formula	symmetry	case	functional	remark	result	experiment
HfZr₅N₆	P2/m	neutral Oᵢ, 24-atom cell, from the pure elements	r²SCAN	-	defect formation energy -0.6 eV	-
rhombohedral YOF	R-3m	-	PBE	-	energy of formation -3.9 eV/atom	formation enthalpy = -1235 kJ/mol, or -4.266 eV/atom (powder, 298 K, oxide melt drop solution calorimetry)
La₄CuFe₂O₁₂	P1̄	-	r2SCAN+U	-	net moment 0.4 μB/atom	-
CsCl-type RhIn	Pm3̄m	-	LDA	without LO-TO splitting	top optical phonon 181 cm-1	-
TlNdSe₂	R3̄m	-	HSE06	4f levels left out	computed least direct gap 2.45 eV	-
ZnIn₂Se₄	I4̄	-	rev-vdW-DF2	-	hole mass (harmonic mean over directions) 0.214 m_e	-
NbMo₄B₂As	I4/mcm	-	r2SCAN+rVV10	-	density 9.14 g/cm³; cohesive energy 6.20 eV/atom; states at Fermi level 0.533 per eV per atom	-
K₃InAl₄Te₈	Cc	-	r²SCAN	-	computed band gap 2.2 eV	-